YNiPdSi2 (#119)
functional: r²SCAN
energy above hull (E_hull): 32 meV/atom
atomization energy per atom: 5.33 eV atom⁻¹
electronic density of states at the Fermi level N(E_F): 0.55 per eV per atom
bare linear specific-heat coefficient γ_b: 6.45 mJ/(mol K²)
theoretical density: 6.47 g cm⁻³

a-Al0.73Hf0.27O0.702N0.622
functional: r²SCAN+rVV10
remark: a learned potential made the glass
S_vib(300 K): 1.82 k_B per atom
zero-point vibrational energy (ZPVE): 85.0 meV/atom

Ta4Mo (R-3m)
functional: PBEsol+DMFT
Sommerfeld coefficient γ: 12.145 mJ/(mol K²)

norrishite (KLiMn2Si4O12)
functional: r²SCAN+U
phonon contribution to the entropy (T = 50 K): 18 J/(mol K)
phonon contribution to the entropy (T = 100 K): 72 J/(mol K)
phonon contribution to the entropy (T = 200 K): 200 J/(mol K)
phonon contribution to the entropy (T = 298 K): 316 J/(mol K)
phonon contribution to the entropy (T = 600 K): 588 J/(mol K)
phonon contribution to the entropy (T = 1000 K): 822 J/(mol K)

RuPdGe2Si2 (#166)
functional: PBEsol+DMFT
Sommerfeld coefficient γ: 6.426 mJ/(mol K²)

Sc2MgB6 (P6/mmm)
functional: r²SCAN
energy above hull (E_hull): 0.0 meV/atom
atomization energy per atom: 5.88 eV atom⁻¹
electronic density of states at the Fermi level N(E_F): 0.18 per eV per atom
bare linear specific-heat coefficient γ_b: 3.78 mJ/(mol K²)
theoretical density: 3.34 g cm⁻³

Fe3Ni3Rh2 (Pmmm)
functional: r²SCAN
energy above hull (E_hull): 77 meV/atom
atomization energy per atom: 4.96 eV atom⁻¹
electronic density of states at the Fermi level N(E_F): 0.65 per eV per atom
bare linear specific-heat coefficient γ_b: 12.24 mJ/(mol K²)
theoretical density: 9.42 g cm⁻³

Pd4Cu5Au (#123)
functional: r²SCAN
energy above hull (E_hull): 14 meV/atom
atomization energy per atom: 4.05 eV atom⁻¹
electronic density of states at the Fermi level N(E_F): 0.28 per eV per atom
bare linear specific-heat coefficient γ_b: 6.6 mJ/(mol K²)
theoretical density: 11.6 g cm⁻³
ΔE_f with SOC: -0.127 eV atom⁻¹

ilmenite-type MgGeO3 (#148)
functional: first-order quasi-harmonic phonons in HSE06 (with r²SCAN's k-mesh correction)
HSE06 direction-averaged linear CTE at 300 K: 7.3 ppm/°C
average linear CTE (300–1000 K, HSE06): 9.2 ppm/°C
mode-averaged Gruneisen parameter ⟨γ⟩ from HSE06 at T = 300 K: 1.31
HSE06-calculated thermal pressure slope α_V·K_T at 300 K: 3.94 MPa/K
B_Reuss at 300 K from HSE06: 177.8 GPa
C_p(300 K) from HSE06: 89.0 J/(mol K)
experiment: linear thermal expansion coefficient 7.77 10⁻⁶/K (333 K, X-ray powder diffraction), bulk modulus 187 GPa (ilmenite, powder, isothermal, K' assumed 4, cubic anvil press XRD)

Pd6GeSi2 (#189)
functional: r²SCAN
energy above hull (E_hull): 37 meV/atom
atomization energy per atom: 4.81 eV atom⁻¹
electronic density of states at the Fermi level N(E_F): 0.20 per eV per atom
bare linear specific-heat coefficient γ_b: 4.14 mJ/(mol K²)
theoretical density: 9.78 g cm⁻³

Nb5Ga13 (#65)
functional: r²SCAN
energy above hull (E_hull): 0.0 meV/atom
atomization energy per atom: 4.20 eV atom⁻¹
electronic density of states at the Fermi level N(E_F): 0.29 per eV per atom
bare linear specific-heat coefficient γ_b: 12.4 mJ/(mol K²)
theoretical density: 7.96 g cm⁻³

TiNbCo5Ni (#25)
functional: PBEsol+DMFT
Sommerfeld coefficient γ: 35.464 mJ/(mol K²)

NiB (#141)
functional: r²SCAN
lowest ω_opt(Γ) (< 0 if imaginary): 136.0 cm^-1
α_V/3 (300 K): 9.262 ppm/°C
Gruneisen gamma at 300 K: 1.912
heat capacity at constant pressure (300 K): 38.46 J/(mol K)
S_298.15: 35.72 J/(mol K)
experiment: NiB (Cmcm): heat capacity 34.63 J/(mol K) (298.15 K), standard entropy 30.1 J/(mol K) (298 K)

La2Rh3PdSn4 (P-4m2)
functional: r²SCAN
energy above hull (E_hull): 14 meV/atom
atomization energy per atom: 4.95 eV atom⁻¹
electronic density of states at the Fermi level N(E_F): 0.66 per eV per atom
bare linear specific-heat coefficient γ_b: 15.7 mJ/(mol K²)
theoretical density: 8.77 g cm⁻³
ΔE_f with SOC: -0.813 eV atom⁻¹

ZrTiSi4 (#38)
functional: PBEsol+DMFT
Sommerfeld coefficient γ: 3.132 mJ/(mol K²)

Y3CuAl3Si2 (P-62m)
functional: r²SCAN
energy above hull (E_hull): 4 meV/atom
atomization energy per atom: 4.72 eV atom⁻¹
electronic density of states at the Fermi level N(E_F): 0.38 per eV per atom
bare linear specific-heat coefficient γ_b: 8.01 mJ/(mol K²)
theoretical density: 4.50 g cm⁻³

La2NiZnC (#123)
functional: r²SCAN
energy above hull (E_hull): 54 meV/atom
atomization energy per atom: 4.60 eV atom⁻¹
electronic density of states at the Fermi level N(E_F): 0.75 per eV per atom
bare linear specific-heat coefficient γ_b: 8.90 mJ/(mol K²)
theoretical density: 6.50 g cm⁻³

Ni3In (#194), 4 GPa
functional: PBEsol+DMFT
Sommerfeld coefficient γ: 26.568 mJ/(mol K²)
experiment: Ni3In (P63/mmc): Sommerfeld coefficient 51.6 mJ/(mol K²) (with the phonons' share taken from Ni₃Sn, at a low temperature, from the heat capacity, on a sintered polycrystal)

amorphous 62Al2O3–38La2O3 (mol%)
functional: r²SCAN+rVV10
remark: a learned potential made the glass
S_vib(300 K): 2.24 k_B per atom
zero-point vibrational energy (ZPVE): 75.4 meV/atom

IrCuSn2 (#164)
functional: r²SCAN
energy above hull (E_hull): 74 meV/atom
atomization energy per atom: 4.53 eV atom⁻¹
electronic density of states at the Fermi level N(E_F): 0.42 per eV per atom
bare linear specific-heat coefficient γ_b: 4.00 mJ/(mol K²)
theoretical density: 10.67 g cm⁻³
ΔE_f with SOC: -0.138 eV atom⁻¹

CuIr5S8 (#216)
functional: r²SCAN
energy above hull (E_hull): 77 meV/atom
atomization energy per atom: 4.92 eV atom⁻¹
electronic density of states at the Fermi level N(E_F): 0.40 per eV per atom
bare linear specific-heat coefficient γ_b: 13.3 mJ/(mol K²)
theoretical density: 8.87 g cm⁻³
ΔE_f with SOC: -0.412 eV atom⁻¹

Ag6InO8(NO3) (Fmm2)
functional: r²SCAN
energy above hull (E_hull): 0.0 meV/atom
atomization energy per atom: 3.34 eV atom⁻¹
electronic density of states at the Fermi level N(E_F): 0.35 per eV per atom
bare linear specific-heat coefficient γ_b: 15.8 mJ/(mol K²)
theoretical density: 6.53 g cm⁻³

TiCo2Ge (#139)
functional: PBEsol+DMFT
Sommerfeld coefficient γ: 24.696 mJ/(mol K²)

LuWO4 (#13)
functional: r²SCAN+U
phonon contribution to the entropy (T = 50 K): 9.0 J/(mol K)
phonon contribution to the entropy (T = 100 K): 32.4 J/(mol K)
phonon contribution to the entropy (T = 200 K): 81.6 J/(mol K)
phonon contribution to the entropy (T = 298 K): 122.4 J/(mol K)
phonon contribution to the entropy (T = 600 K): 211.8 J/(mol K)
phonon contribution to the entropy (T = 1000 K): 285.0 J/(mol K)

(10-10) Sr2Ni3 surface (#164), thickness t = 7.0 Å
functional: PBEsol+DMFT
Sommerfeld coefficient γ: 40.290 mJ/(mol K²)

Zr2TiV (#225)
functional: r²SCAN
energy above hull (E_hull): 0.0 meV/atom
atomization energy per atom: 5.22 eV atom⁻¹
electronic density of states at the Fermi level N(E_F): 0.71 per eV per atom
bare linear specific-heat coefficient γ_b: 6.72 mJ/(mol K²)
theoretical density: 5.80 g cm⁻³

CoNiSi (Pnma)
functional: PBEsol+DMFT
Sommerfeld coefficient γ: 8.841 mJ/(mol K²)

hexagonal TiB2
functional: PBEsol+DMFT
Sommerfeld coefficient γ: 1.020 mJ/(mol K²)
experiment: Sommerfeld coefficient 1.08 mJ/(mol K²)

amorphous 21.2Ta2O5–78.8TeO2 (mol%)
functional: r²SCAN+rVV10
remark: a learned potential made the glass
S_vib(300 K): 2.69 k_B per atom
zero-point vibrational energy (ZPVE): 65.5 meV/atom

Sr2AuZn4Ga3 (P-4m2)
functional: r²SCAN
energy above hull (E_hull): 39 meV/atom
atomization energy per atom: 2.56 eV atom⁻¹
electronic density of states at the Fermi level N(E_F): 0.48 per eV per atom
bare linear specific-heat coefficient γ_b: 11.2 mJ/(mol K²)
theoretical density: 6.85 g cm⁻³
ΔE_f with SOC: -0.425 eV atom⁻¹

ZrNbGe2Sb2 (#99), -2% equibiaxial strain in (001)
functional: PBEsol+DMFT
Sommerfeld coefficient γ: 3.684 mJ/(mol K²)

Sr2NiGa3 (#25)
functional: r²SCAN
energy above hull (E_hull): 92 meV/atom
atomization energy per atom: 3.22 eV atom⁻¹
electronic density of states at the Fermi level N(E_F): 0.71 per eV per atom
bare linear specific-heat coefficient γ_b: 10.02 mJ/(mol K²)
theoretical density: 5.04 g cm⁻³